Crystal & Space group & System & Functional & Remark & Result & lab value \\
\hline
intermetallic Cu3In2 & P-3m1 & - & r2SCAN & - & net spin moment 0.0 Bohr magnetons per atom & - \\
BaCa2MgSi2O8 & P-3 & K_Ba & HSE06 & further charges may be stable & transition level ε(0/-) measured from the VBM 0.79 eV; transition level ε(0/-) measured down from the CBM 6.15 eV & - \\
anhydrous sodium thiosulfate & P2_1/c & V_S, Wyckoff 4e, x = 0.29, y = 0.1, z = 0.48 & r²SCAN with HSE06 band edges & - & number of unpaired spins in charge state +1 1; number of unpaired spins in charge state 0 0.00; number of unpaired spins in charge state -1 1; number of unpaired spins in charge state -2 0.00 & - \\
Tl2HgGeTe4 & I-42m & (100) surface, 12.5 Å thick & TASK & - & conduction band minimum below the vacuum level 4.2 eV & - \\
PdAl2 & Fm-3m & at 300 K & r2SCAN & - & frequency at 50% cumulative lattice thermal conductivity 73 cm⁻¹; frequency at 90% cumulative lattice thermal conductivity 252 cm⁻¹ & - \\
CsLiCu2Br4 (cesium lithium copper bromide) & I222 & - & r²SCAN+D4+SOC & - & effective mass of electrons 0.53 mₑ & - \\
Ag2RuBr4F2 & C2/m & - & r²SCAN+rVV10 & - & effective mass of electrons 4.40 mₑ & - \\
ZrPd3 & Pm-3m & - & HSE06 & - & softest optical mode frequency at q = 0 (negative if unstable) 127.8 cm⁻¹ & - \\
LaYCo2O6 (lanthanum yttrium cobalt oxide) & Pmc2_1 & - & r²SCAN+U & - & ρ 6.86 g/cm3 & - \\
TiReSi (titanium rhenium silicide) & P-62m & - & r2SCAN & - & D(EF) with spin-orbit interaction 0.22 per eV per atom & - \\
Ra2ScAmO6 (radium scandium americium oxide) & Fm-3m & - & r2SCAN & - & minimum Sc–O interatomic distance 2.13 Å; minimum Am–O interatomic distance 2.14 Å; minimum Ra–O interatomic distance 3.02 Å & - \\
CaNb2F12 & C2 & - & r²SCAN+rVV10 & - & maximum phonon frequency 758 cm⁻¹; highest zone-center longitudinal optical phonon frequency 755 cm⁻¹; ⟨ωph⟩ 293 cm⁻¹; Debye temperature from the first moment of the phonon density of states 562 K; largest phonon DOS gap 111 cm⁻¹; vibrational zero-point energy 54.5 meV atom⁻¹ & - \\
Ca2Pt3Sb (calcium platinum antimonide) & R-3m & - & r2SCAN & - & plasma energy 5.18 eV; r.m.s. Fermi speed 7.58 ×10⁵ m/s; bulk resistivity × electron mean free path 14.9 ×10⁻¹⁶ Ω m²; smallest intraband plasma frequency 4.07 eV; plasma frequency along the direction where it is highest 6.89 eV; ρλ product along the best axis 9.62 ×10⁻¹⁶ Ω m² & - \\
intermetallic Co7Pt3 & C2/m & - & r2SCAN & - & bulk modulus 212 GPa & - \\
InSbSe2 & R-3m & - & r²SCAN+rVV10 & - & V/N 27 Å³ per atom & - \\
AgIn5Se4S4 & P-42m & - & r²SCAN+rVV10 & - & occupation n_4d per Ag atom 9.8; barycentre of the filled part of the Ag 4d band referenced to the valence band edge Ev -3.04 eV; occupation n_5s per In atom 1.0; barycentre of the filled part of the In 5s band referenced to the valence band edge Ev -6.68 eV; occupation n_5p per In atom 1.5; occupation n_4p per Se atom 4.6 & - \\
CaPu2I6 (calcium plutonium iodide) & C2/m & - & r²SCAN+rVV10 & - & 3d-projected local density of states at the Fermi level per eV per calcium atom 0.078; 6d-projected local density of states at the Fermi level per eV per plutonium atom 0.29; 5f-projected local density of states at the Fermi level per eV per plutonium atom 0.53; 5p-projected local density of states at the Fermi level per eV per iodine atom 0.021 & - \\
K2Te & P4/nmm & - & DD-r²SCANH & - & calculated Eg (direct) 3.534 eV & - \\
CaPdIn & P-62m & - & r2SCAN & - & plasma energy 4.63 eV; r.m.s. Fermi speed 5.62 ×10⁵ m/s; bulk resistivity × electron mean free path 15.0 ×10⁻¹⁶ Ω m²; smallest intraband plasma frequency 4.48 eV; plasma frequency along the direction where it is highest 4.70 eV; ρλ product along the best axis 14.8 ×10⁻¹⁶ Ω m² & - \\
Be4B & P4/nmm & - & r²SCAN+D3 & - & V/N 8 Å³ per atom & volume = 8.00 Å³/atom (diffraction) \\
HfNb2O5 (hafnium niobium oxide) & P-1 & - & r2SCAN & - & V/N 14 Å³ per atom & - \\
intermetallic Ta7Ir6 & R-3m & - & HISS & - & density of states within about 0.4 eV of the Fermi energy 0.615 states/eV per atom & - \\
RuLiO3 (ruthenium lithium oxide) & Pmmm & - & PBEsol & - & softest optical mode frequency at q = 0 (negative if unstable) -150.9 cm⁻¹ & - \\
P-6m2 WC(10-10) on C2/c Y2SiO5(10-1) & - & - & r²SCAN+rVV10 & - & shortest distance across the interface 1.48 Å; interface dipole (ID) 1.54 eV & - \\
NiF3 & C2/c & - & r²SCAN+U & not an altermagnet & spin polarisation of the current along its most favourable direction 0.00 %; maximum altermagnetic spin splitting 0.00 eV; mean altermagnetic band splitting 0.000 eV & - \\
intermetallic MgTiCu4Al2 & P4/mmm & - & r2SCAN & - & shear elastic modulus 60.7 GPa; Young's modulus 156 GPa; Poisson's ratio 0.29; ρ 5.80 g/cm3; bulk modulus of elasticity 123 GPa; universal anisotropy 1.8 & - \\
Fr2NaPuCl6 (francium sodium plutonium chloride) & Fm-3m & - & r²SCAN+rVV10 & - & electron density-of-states effective mass 18 mₑ; conduction band effective density of states Nc at 300 K 2e+21 cm⁻³; energy offset of the next same-spin conduction band 0.00 eV; hole density-of-states effective mass 24 mₑ; effective density of states for holes at T = 300 K 2.9e+21 cm⁻³; energy offset ΔE to the next same-spin valence band 0.22 eV & - \\
NbNiGe2 & P4/nmm & - & r2SCAN & - & EFG Vzz (Nb) -3.75 ×10²¹ V/m²; niobium electric field gradient (EFG) asymmetry parameter 0.00; Nb quadrupolar coupling constant CQ (absolute value) 29.0 MHz; highest pure quadrupole resonance frequency of niobium 4.83 MHz; EFG Vzz (Ni) 1.79 ×10²¹ V/m²; nickel electric field gradient (EFG) asymmetry parameter 0.00 & - \\
ordered CdS0.75Se0.25 & Pmn2_1 & (010) surface, 14.4 Å thick & HSE06 & - & E_surf 0.3 J m-2 & - \\
ordered Nb0.5Ta0.5Al3 & C2/m & - & r2SCAN & - & ρ 5.761 g/cm3; mean NN distance 2.709 Å; lattice parameter a 9.363 Å; length of lattice vector b 3.835 Å; c-axis lattice parameter 7.669 Å; lattice angle β of the conventional cell 114.2 ° & - \\
Ag2CrF8 (silver chromium fluoride) & P2_1/c & - & r2SCAN & - & V/N 15 Å³ per atom & - \\
Zr2Co3Ge (zirconium cobalt germanide) & P6_3/mmc & - & r2SCAN & - & maximum local spin magnetic moment μ_spin within a sphere 0.79 μ_B & - \\